Computed values

KPF6 (space group R-3, rhombohedral) was studied in r2SCAN, where its bulk modulus equals 22 GPa. As measured, KPF6 (phase not stated) has a bulk modulus of 15 GPa. Within r2SCAN, Fe2CoAl5 (space group P4/mmm, tetragonal) is found to have a bulk modulus of 165 GPa. TbCu4Al8 (space group I4/mmm, tetragonal) was studied in r2SCAN, where its bulk modulus equals 114 GPa. Cr3Mo3Ge2 (space group R32, rhombohedral) (SL with (m, n) = (1, 1)) was studied in SevenNet-0 (machine-learned potential), where its bulk modulus equals 232 GPa. ordered Hg0.375Zn0.625Se (space group Pm, monoclinic) was studied in r2SCAN, where its bulk modulus equals 59 GPa. La4Cu6MnS10 (space group P-1, triclinic) was studied in r2SCAN, where its bulk modulus equals 79 GPa. BaIrGa6 (space group P4/mmm, tetragonal) was studied in r2SCAN, where its bulk modulus equals 79 GPa. Lu3BiS6 (space group P21/m, monoclinic) was studied in r2SCAN+rVV10, where its bulk modulus equals 39 GPa. Within r2SCAN, ZrCoAs (space group F-43m) is found to have a bulk modulus of 163 GPa. monoclinic NaNiO2 was studied in revTPSS, where its bulk modulus equals 123 GPa. In the lab, it shows a bulk modulus of 119.6 GPa (monoclinic Jahn-Teller distorted layered, 290 K, high-pressure neutron powder diffraction). Ti5AgGa3 (space group P63/mcm) was studied in r2SCAN, where its bulk modulus equals 122 GPa. Zr2Pd3Au3 (space group R32, rhombohedral) was studied in r2SCAN, where its bulk modulus equals 170 GPa. Within r2SCAN, V16Fe32Al15Si (space group Im-3m, cubic) is found to have a bulk modulus of 242 GPa. TaAs (space group I41md) was studied in r2SCAN, where its bulk modulus equals 188 GPa. Within r2SCAN, SrPd2GeSb (space group P4/nmm, tetragonal) is found to have a bulk modulus of 88 GPa. NbFeNi (space group Imma, orthorhombic) was studied in r2SCAN, where its bulk modulus equals 190 GPa. Within r2SCAN+rVV10, InPSeS3 (space group P1, triclinic) is found to have a bulk modulus of 26 GPa. Al3BiSb2O6 (space group C2/m, monoclinic) was studied in r2SCAN, where its bulk modulus equals 155 GPa. Ni2Mo3O8 (space group P63mc, hexagonal) was studied in r2SCAN+U+rVV10, where its bulk modulus equals 199 GPa. Within r2SCAN+U, Ni3PdO6 (space group R3, rhombohedral) is found to have a bulk modulus of 205 GPa. ordered SrMg0.5Zn0.5 (space group P4/mmm, tetragonal) was studied in r2SCAN, where its bulk modulus equals 23 GPa. Within r2SCAN+U, CuHgMn2O6 (space group P1, triclinic) is found to have a bulk modulus of 157 GPa. La2CuO4 (space group Cmce, orthorhombic) was studied in r2SCAN, where its bulk modulus equals 134 GPa. Measurements on it find a bulk modulus of 150 GPa (orthorhombic, powder, energy-dispersive synchrotron X-ray diffraction). Mn6ZnGeN2 (space group P4/mmm, tetragonal) was studied in r2SCAN, where its bulk modulus equals 109 GPa. Within r2SCAN, Ba2NiSn6 (space group P-3m1, trigonal) is found to have a bulk modulus of 32 GPa. Sc2Ag3Sn3 (space group Pmmm, orthorhombic) was studied in r2SCAN, where its bulk modulus equals 81 GPa. Within SCAN, AlB2-type ScB2 (space group P6/mmm, hexagonal) is found to have a bulk modulus of 199 GPa. In experiments on it, the bulk modulus is 196 GPa (powder, high-pressure X-ray diffraction). Within PBEsol, Ba2NiO3F (space group P4/nmm) is found to have a bulk modulus of 97 GPa. Within MACE-MPA-0 (machine-learned potential), Cs2YbBrCl3 (space group Cmmm, orthorhombic) is found to have a bulk modulus of 16 GPa. Ca3Rh4Ge4 (space group I-43m, cubic) was studied in r2SCAN, where its bulk modulus equals 112 GPa. Within r2SCAN, Na2Mg(SeO4)2·2H2O (space group P-1, triclinic) is found to have a bulk modulus of 46 GPa. TaV6Mo2 (space group C2/m, monoclinic) was studied in r2SCAN, where its bulk modulus equals 197 GPa.